Simulation summary

Calculations on cobalt monoboride in Pnma with DFT (r2SCAN) yield a zero point swelling of 0.85 % of volume, a volume at 300 K of 7.64 Å³/atom, a density at 300 K of 7.57 g/cm³, a static bulk modulus of 322 GPa, a bulk modulus at 0 K of 312 GPa and a bulk modulus at 300 K of 308 GPa. As measured, it has a volume of 7.86 Å³/atom (diffraction) and a density of 7.25 g/cm³ (orthorhombic).